DFT results

1. B19 TiPt (Pmma): GGA-PBE unit-cell edge length a 4.633 Å, lattice parameter b 2.775 Å, cell parameter along the c axis 4.881 Å [experimental value: a = 4.59 Å (powder, X-ray diffraction, on the paper's own axes)]
2. LaCo2B2 (I4/mmm), +1% uniaxial strain along [001]: GGA-PBEsol unit-cell edge length a 3.550 Å, cell parameter along the c axis 10.23 Å, mass per unit volume 7.167 g cm⁻³, average distance from each atom to its closest neighbor 2.183 Å, d_min(La–first shell) 3.035 Å, longest La–neighbour distance in the first coordination sphere 3.550 Å [experimental value: unstrained LaCo2B2 (ThCr2Si2 type, I4/mmm): a = 3.61, c = 10.2 Å (polycrystal, powder X-ray diffraction)]
3. Zn2SnSiN4 (Pc): r²SCAN unit-cell edge length a 5.258 Å, lattice parameter b 5.551 Å, cell parameter along the c axis 8.332 Å, lattice angle β of the conventional cell 129.0 °
4. Cs2AgSbCl6 double perovskite (Fm-3m): r²SCAN unit-cell edge length a 10.69 Å, mass per unit volume 3.846 g cm⁻³, average distance from each atom to its closest neighbor 2.881 Å, d_min(Sb–first shell) 2.650 Å, longest Sb–neighbour distance in the first coordination sphere 2.650 Å [experimental value: a = 10.713 Å (powder X-ray diffraction)]
5. SrNi2AuGe (P4/nmm): GGA-PBE unit-cell edge length a 5.795 Å, cell parameter along the c axis 5.557 Å
6. pyrite-type RhSe2 (Pa-3), selenium-site antimony, 12.5% Sb: GGA-PBE unit-cell edge length a 6.140 Å, ⟨dNN⟩ (dopant site, 4-fold coordination) 2.597 Å, volume change per atom 2.139 %
7. Ga2Al3Sb5 (C2), Sn substituting for Ga, 1 in 6: r²SCAN unit-cell edge length a 13.88 Å, lattice parameter b 6.214 Å, cell parameter along the c axis 9.812 Å, ⟨dNN⟩ (dopant site, 4-fold coordination) 2.855 Å, volume change per atom 2.420 %
8. CdAs2O6 (P-31m), at 3 GPa: GGA-PBEsol unit-cell edge length a 4.879 Å, cell parameter along the c axis 4.823 Å, mass per unit volume 5.983 g cm⁻³, average distance from each atom to its closest neighbor 1.902 Å, d_min(Cd–first shell) 2.288 Å, longest Cd–neighbour distance in the first coordination sphere 2.288 Å [experimental value: CdAs2O6 (P-31m) at ambient pressure: a = 4.827, c = 4.866 Å (293 K, diffraction)]